formula	symmetry	system	measured	functional	atomic volume [Å^3/atom]
Cd2TeO5	C2/c	-	-	DFT-r2SCAN	12.9
Cu2NiO3	No. 2	-	-	r²SCAN+U+rVV10	9.7
Cu5Ag	No. 10	-	-	DFT-PBEsol	12.2
GaAlN2	R-3m	at 9 GPa	-	DFT-r2SCAN	8.5
Cu2HgSiSeS2Te	No. 8	-1% uniaxial strain along [100]	-	DFT-PBEsol	21.5
Sc3Ir2Hg3	No. 189	-	-	r²SCAN+SOC	19.2
NaNb6Se8	No. 147	-	-	DFT-r2SCAN	20.6
NaNi4P3	No. 123	-	-	DFT-r2SCAN	12.8
Ca2IrPt3Al4	No. 115	-	-	DFT-r2SCAN	18.4
KAg2TaSe4	No. 40	-	-	r²SCAN+rVV10	29.1
RbInS2	No. 140	-	RbInS2 (C2/c): volume = 29.33 Å³/atom (diffraction)	r²SCAN+rVV10	26.8
Nb6VAu	Cmmm	-	-	DFT-r2SCAN	17.3
BiIr2O7	No. 74	-	-	r²SCAN+rVV10	12.6
NiIr4	No. 166	-	-	DFT-r2SCAN	13.6
PtIr2Ge4	No. 166	-	-	MACE-MPA-0 (machine-learned potential)	17.3
MgGa2Se2S2	No. 166	-	-	HSE06+D3	21.7